formula  space group  case  theory  n at 589 nm including e–h interaction  measured
beta-GaS  P63/mmc  -  G0W0+BSE  2.674  refractive index = 2.715 (at 633 nm)
GaAl2N3  P3m1  -2% uniaxial strain along [0001]  HSE06+BSE  2.286  GaAl2N3 (alloy, P63mc): refractive index = 2.176 (film, in the basal plane, prism coupling at 632.8 nm)
C₆N₄  P4̄3m, no. 215  -  HSE06+BSE  2.160  -
tetragonal ZrO₂  -  under 10 GPa  HSE06+BSE  2.347  ZrO2 (tetragonal, P42/nmc): refractive index = 2.05 (film, visible region, approximate)
NaAlAsH  P6₃mc, no. 186  uniaxially strained by +1% along [112̄0]  G0W0+BSE  2.811  -
CsRb₃Pd₂H₈  P4̄, no. 81  under 4 GPa  HSE06+BSE  2.066  -